Simulation summary

We ran PBEsol+D3 on a neutral Mg-on-Al antisite in T2-MgAl2C2 in P-3m1 (30-atom cell) and found that its calculated max. energy gap near E_F is 1.723 eV and its calculated HOMO-LUMO gap is 0.000 eV.
We ran DFT-PBEsol on PbAl2SnO6 in R3 and found that its calculated max. energy gap near E_F is 1.223 eV and its calculated HOMO-LUMO gap is 1.112 eV.
We ran r2SCAN+D3(BJ) on a neutral S vacancy defect (Vac_{S}) (site 3 of 5) in Cd4Zn2S5Se in P1 (24-atom host supercell) and found that its calculated max. energy gap near E_F is 1.800 eV and its calculated HOMO-LUMO gap is 1.800 eV.
When a neutral Sc vacancy defect (Vac_{Sc}) in ScAlN2 in R-3m (28-atom host supercell) is calculated with DFT-HSE06 (remark: doubtful: the moment doesn't fit the electron count, so bands are partly filled on this k-mesh), the calculated max. energy gap near E_F is 1.409 eV, the calculated HOMO-LUMO gap is 0.000 eV, the total magnetization of the cell is 2.746 Bohr magnetons and the maximum spin magnetic moment on a single atom is 0.295 Bohr magnetons.
When Mg substituting for Sc in ScAlSb2 in R3m (1 in 7) is calculated with DFT-HSE06, the calculated max. energy gap near E_F is 1.164 eV, the calculated HOMO-LUMO gap is 0.153 eV and the maximum spin magnetic moment on a single atom is 0.053 Bohr magnetons.
We ran DFT-PBE on Al5GaSb6 in Cm and found that its calculated max. energy gap near E_F is 0.823 eV and its calculated HOMO-LUMO gap is 0.823 eV.
When C substituting for N (site 3 of 3) in InGa3Al2N6 in P-4m2 (16.7% C) is calculated with DFT-HSE06 (remark: doubtful), the calculated max. energy gap near E_F is 0.827 eV, the total magnetization of the cell is 0.200 Bohr magnetons and the maximum spin magnetic moment on a single atom is 0.064 Bohr magnetons.
When MgZnSe2 in P63mc is calculated with DFT-HSE06, the calculated max. energy gap near E_F is 2.784 eV and the calculated HOMO-LUMO gap is 2.784 eV.
We ran HSE06@PBE on a substitutional O impurity at the F site (O_{F}) (site 5 of 6) in NaAgF2 in Pm (8.33% O substitution) and found that its calculated max. energy gap near E_F is 1.839 eV, its calculated HOMO-LUMO gap is 1.839 eV, its total magnetization of the cell is 1 Bohr magnetons and its maximum spin magnetic moment on a single atom is 0.374 Bohr magnetons.
We ran DFT-PBE on Nb substituting for Ti in Ba2SnTiO6 in Fm-3m (1 in 4) and found that its calculated max. energy gap near E_F is 2.563 eV and its calculated HOMO-LUMO gap is 0.000 eV.
When AlAs in I-4m2 (ε_biaxial = -1%, strain plane (001)) is calculated with B3LYP, the calculated max. energy gap near E_F is 2.706 eV and the calculated HOMO-LUMO gap is 2.706 eV. When unstrained AlAs (phase not stated) is measured, the band gap is 2.24 eV (4 K).
We ran DFT-PBE on Ga4PAs3 in Pmm2 and found that its calculated max. energy gap near E_F is 0.756 eV and its calculated HOMO-LUMO gap is 0.756 eV. As measured, Ga4PAs3 (alloy, F-43m) has a band gap of 1.72 eV (film, photoluminescence).